Calculated properties

| Formula | Symmetry | Method | Result | lab value |
|---|---|---|---|---|
| tetragonal Zr2CN | P4/mmm | PET-OMAD-S (machine-learned potential) | bulk modulus 231 GPa | - |
| HgCd2Cl6 | P-1 | r2SCAN+D4 | volume 25.7 Å³ per atom | - |
| monoclinic Na2MgSiS4 | Pc | r2SCAN | formation energy -1.29 eV per atom | - |
| trigonal Rh6Hg2B | P-3m1 | r2SCAN | volume 14.4 Å³ per atom | - |
| cubic TiWMoNi | F-43m | PET-OMat-S (machine-learned potential) | bulk modulus 197 GPa | - |
| zinc-blende aluminium antimonide | - | PBE0 | calculated band gap 2.51 eV | band gap = 1.62 eV (zincblende) |
| monoclinic bismuth telluride iodide | C2/m | r2SCAN+rVV10 | calculated band gap 1.23 eV | BiTeI (trigonal layered ambient-pressure phase, P3m1): band gap = 0.38 eV |
| CaPdAl | Cmcm | r2SCAN | phonon-limited resistivity at 300 K along the best direction 8.07 μΩ cm; ratio of the highest to the lowest resistivity by direction 5.49; phonon-limited resistivity at 77 K by Ziman's formula in r2SCAN 2.44 μΩ cm; rise of the phonon-limited resistivity with temperature at 300 K in r2SCAN 0.36 % per K; Drude lifetime of the electrons at 300 K in r2SCAN 12.3 fs; plasma energy in r2SCAN 5.12 eV | - |
| post-aragonite CaCO3 | Pmmn | r2SCAN+rVV10 | volume 10.3 Å³ per atom | CaCO3 (R-3c): volume = 12.27 Å³/atom (diffraction) |
| tetragonal GaBP2 | P-4m2 | LAK | lowest optical phonon at the zone centre (negative if imaginary) 207.6 cm⁻¹ | - |
| tetragonal Tc5Si3 | I4/mcm | r2SCAN, from the Fermi surface | mean plasma frequency 2.92 eV | - |
| orthorhombic WMoIrPt | Pmm2 | PBE | formation energy -0.31 eV per atom | - |